Computed values

| Formula | Space group | Case | measured | Method | Remark | Result |
|---|---|---|---|---|---|---|
| C9H15NO2 | P1 | - | - | r2SCAN+rVV10 | - | elastic constant C44 3.9 GPa; elastic constant C55 6.1 GPa; elastic constant C66 2.8 GPa; elastic constant C14 -0.5 GPa; elastic constant C15 5.1 GPa; elastic constant C16 -2.1 GPa |
| Al₅CaPt | P4/mmm, No. 123 | - | - | r2SCAN | - | 5d orbital population per Pt atom (occupied states) 9.0; occupied Pt 5d band center relative to the Fermi level -5.02 eV; 3p orbital population per Al atom (occupied states) 2.2; occupied Al 3p band center relative to the Fermi level -3.48 eV |
| Au₃InSc₂ | P3̄m1, No. 164 | - | - | r2SCAN | - | real part ε1 of the complex permittivity for 633 nm light -4.9; imaginary permittivity ε″ at 633 nm 12 |
| BiO₃Sc | R3c, No. 161 | n-type carriers | - | HSE06+SOC | - | absolute Seebeck coefficient S(T = 900 K) at doping level N = 1e+18 cm⁻³ -693 μV K⁻¹; absolute Seebeck coefficient S(T = 900 K) at doping level N = 1e+19 cm⁻³ -495 μV K⁻¹; absolute Seebeck coefficient S(T = 900 K) at doping level N = 1e+20 cm⁻³ -299 μV K⁻¹; absolute Seebeck coefficient S(T = 900 K) at doping level N = 1e+21 cm⁻³ -122 μV K⁻¹ |
| Bi2In2Te5 | P-3m1 | - | - | r2SCAN+rVV10 | - | mean atomic volume 32.6 Å³/atom |
| Fe₃GaSi₂ | P2₁2₁2₁, No. 19 | - | - | r2SCAN | - | shear modulus μ 106 GPa; Young's modulus of elasticity 263 GPa |
| C₂₀H₃₂Cl₂MnN₄O₁₂ | P1̄, No. 2 | - | - | r2SCAN+rVV10 | - | 2p orbital population per N atom (occupied states) 2.1; occupied N 2p band center relative to the valence band maximum -7.92 eV; 1s orbital population per H atom (occupied states) 0.5; occupied H 1s band center relative to the valence band maximum -7.92 eV; 3d orbital population per Mn atom (occupied states) 5.2; occupied Mn 3d band center relative to the valence band maximum -1.55 eV |
| CdCu₄Ge₂S₇ | Cc, No. 9 | - | - | HSE06 | - | theoretical energy band gap 1.56 eV |
| MoSi₂(001)/rhombohedral CuAlO₂(011̄2) stack | - | - | - | r2SCAN+rVV10 | - | minimum distance across the interface d_min 1.72 Å; interface dipole Δ 0.464 eV |
| BiKMg | P4/nmm, No. 129 | - | - | the RPA on a reaction (on r2SCAN's orbitals, with some energies from r2SCAN) | with the correction of another form of a product | reaction energy ΔE_rxn for loss of magnesium as a solid in the random-phase approximation (RPA) 1.01 eV per Mg atom |
| a-Si₃₇.₁La₃.₂O₂₀.₉N₃₈.₈ | - | - | - | r2SCAN+rVV10 | a learned potential made the glass | mean Born effective charge (BEC) on lanthanum atoms 3.99 e; mean Born effective charge (BEC) on nitrogen atoms -2.37 e; mean Born effective charge (BEC) on oxygen atoms -2.00 e; mean Born effective charge (BEC) on silicon atoms 3.26 e |
| P₂Zn | Pna2₁, No. 33 | - | - | PBEsol | - | conduction-band effective mass 0.49 mₑ |
| La6ZnGa | I4/mmm | - | - | r2SCAN | - | shortest La–Ga bond length 3.24 Å; shortest La–Zn bond length 3.24 Å; nearest-neighbour spacing d(La–La) 3.50 Å |
| CuNi₂Zn₄ | I4/mmm, No. 139 | - | - | r2SCAN | - | unscreened free-electron (Drude) plasma energy 5.69 eV; smallest principal value of unscreened ħω_p 4.32 eV; lowest volume plasmon energy Ep 13.26 eV; plasmonic FOM (−Re ε/Im ε) at 633 nm 0.30; solar-weighted absorptance of an optically thick sample 32 %; daylight transmittance of a 10 nm film 29 % |
| NdBr3 | Cmcm | sheet, 1 layer | - | rVV10 | - | surface EA 6.13 eV |
| Pt(111)/Nb₅Si₃(101) stack | - | - | - | r2SCAN+rVV10 | - | work per unit area to separate the interface into two free surfaces 5.10 J m⁻²; minimum distance across the interface d_min 2.44 Å; Φ(film) − Φ(substrate) 1.80 eV |
| Ag2InGaTe2Se2 | C2 | (11-1) surface, ending in Te over Ga, from the bulk band edges | - | r2SCAN+rVV10 | - | surface EA 4.80 eV |
| Sr6TiO8 | Fm-3m | holes | - | r2SCAN+SOC | - | absolute Seebeck coefficient S(T = 900 K) at doping level N = 1e+18 cm⁻³ 846 μV K⁻¹; absolute Seebeck coefficient S(T = 900 K) at doping level N = 1e+19 cm⁻³ 648 μV K⁻¹; absolute Seebeck coefficient S(T = 900 K) at doping level N = 1e+20 cm⁻³ 450 μV K⁻¹; absolute Seebeck coefficient S(T = 900 K) at doping level N = 1e+21 cm⁻³ 253 μV K⁻¹ |
| O₃U | P2₁2₁2₁, No. 19 | - | O3U (P21): band gap 2.17 eV (experimental value quoted from Idriss) | HISS | - | theoretical minimum direct energy gap 5.064 eV |
| kesterite BeCu₂Se₄Sn | - | H interstitial (Hᵢ), at the defect's most favorable μ limit | - | r2SCAN with HSE06 band edges | - | formation energy ΔEf with the Fermi level at the center of the bandgap 1.68 eV |
| CuDy₂O₁₄S₂Te₂ | P1̄, No. 2 | - | - | r2SCAN | - | mean vibrational wavenumber of the Dy sublattice 131 cm^-1; mean vibrational wavenumber of the Cu sublattice 207 cm^-1; mean vibrational wavenumber of the Te sublattice 187 cm^-1; mean vibrational wavenumber of the S sublattice 686 cm^-1; mean vibrational wavenumber of the O sublattice 479 cm^-1 |
| Cu₂Ga₃Sr₂ | C2/m, No. 12 | - | - | r2SCAN | - | interband ε2 at 3 eV 10; interband ε2 at 5 eV 5.3 |
| a-(Zr₀.₅₆Ti₀.₄₄)O₂ | - | - | - | r2SCAN+rVV10 | a learned potential made the glass | optical relative permittivity ε_opt 5.09; ε_static 27.3 |
| AuBi₄Pd₃Sr₂ | P4̄m2, No. 115 | - | - | r2SCAN+rVV10 | - | Sr-site Vzz -0.72 ×10²¹ V/m²; EFG asymmetry parameter η at the Sr site 0.89; absolute value of the nuclear quadrupole coupling constant of strontium 5.27 MHz; max. NQR freq. (Sr) 0.819 MHz |